Task: estimate the r2SCAN result for AgFeF5 [C2/c].
Answer: net spin moment 0.00 μ_B/atom

Q: What does r2SCAN give for CaPt5Si2 [Immm, No. 71]?
A: The 3d-projected local density of states at the Fermi level per eV per calcium atom is 0.32, the 5d-projected local density of states at the Fermi level per eV per platinum atom is 0.22 and the 3p-projected local density of states at the Fermi level per eV per silicon atom is 0.31.

Q: What does r²SCAN+U give for CuNi4O5 [C2/m]?
A: The Js is 0.00 T.

Q: What does rVV10 give for C2H6Cl5SeTa [Cmc2_1, No. 36] (at 0.5 GPa) (remark: doubtful)?
A: The average electron effective mass is 3.95 m_e.

Task: estimate the r²SCAN+rVV10 with HSE06 band edges result for the cubic SnTe(110)/cubic Y2O3(110) heterointerface.
Answer: valence-band offset (SnTe minus Y2O3) 3.88 eV and conduction-band offset (SnTe minus Y2O3) -1.54 eV

Q: What does r²SCAN with HSE06 band edges give for Al on Zr's site in K2Zr(BO3)2 [R-3m] (remark: further charges may be stable)?
A: The transition level ε(0/−1) measured from the VBM is 1.47 eV and the transition level ε(0/−1) measured down from the CBM is 3.83 eV.

Task: estimate the r2SCAN result for (NH4)2NaAlF6 [Fm-3m].
Answer: electron DOS effective mass 0.54 m_e, effective density of states for electrons at room temperature 9.8e+18 per cm³, energy offset of the second conduction band from the first 3.39 eV, valence-band hole effective mass 8.3 m_e, effective hole mass for density of states calculations 24 m_e and hole effective density of states (Nv) at room temperature 2.9e+21 per cm³

Task: estimate the dielectric-dependent PBE0 result for the GaN/Si0.6Zr0.4O1.71N0.19 interface (remark: a learned potential made the glass).
Answer: calculated gate dielectric bandgap 6.633 eV

Q: What does PET-OMAD-S (machine-learned potential) give for alpha-Ga2O3 (remark: without LO-TO splitting)?
A: The highest Γ-point phonon frequency is 665 cm^-1.
In the lab, Ga2O3 (corundum, R-3c) shows a highest zone-centre phonon of 686.7 cm⁻¹ (film, Raman scattering).

Q: What does r2SCAN give for LaRhPtP [P4/nmm, No. 129]?
A: The mean Bader charge on lanthanum atoms is 1.62 e, the mean Bader charge on rhodium atoms is -0.26 e, the mean Bader charge on platinum atoms is -1.02 e and the mean Bader charge on phosphorus atoms is -0.34 e.

Task: estimate the r2SCAN result for TaRuPd2 [P4/mmm, No. 123].
Answer: C11 368 GPa, C12 224 GPa, C13 179 GPa, C33 383 GPa, C44 146 GPa and C66 166 GPa

Q: What does r²SCAN+rVV10 give for Mo2Ti2S3Te5 [P3m1, No. 156] (remark: doubtful: a label or description may not fit the structure that was computed)?
A: The avg. 1NN shell distance (Ti site) is 2.626 angstrom.

Q: What does r2SCAN give for La8NiIn3 [P6_3mc, No. 186]?
A: The mean atomic volume is 31.2 Å3/atom.

Task: estimate the HSE06 + spin-orbit coupling result for holes in Hf(AsO4)F [C2/m] (remark: The holes are so heavy that they may hop rather than move in bands, which the calculation assumes).
Answer: thermoelectric power at 600 K and a carrier density of 1e+18 cm⁻³ 838 μV K⁻¹, thermoelectric power at 600 K and a carrier density of 1e+19 cm⁻³ 640 μV K⁻¹, thermoelectric power at 600 K and a carrier density of 1e+20 cm⁻³ 441 μV K⁻¹ and thermoelectric power at 600 K and a carrier density of 1e+21 cm⁻³ 243 μV K⁻¹

Task: estimate the HSE06 result for BaP4Te2 [Pnma, No. 62].
Answer: calculated minimum direct band gap 1.85 eV, calculated SOC-corrected band gap 1.65 eV and calculated SOC-corrected minimum direct gap 1.79 eV

Q: What does r2SCAN give for Sr2Pd4GeP3 [P-4m2]?
A: The absorption cross section per unit volume of a small sphere in water from 400 to 700 nm is 35 μm²/μm³ and the absorption cross section per unit volume of a small sphere in water from 700 to 1350 nm is 6.2 μm²/μm³.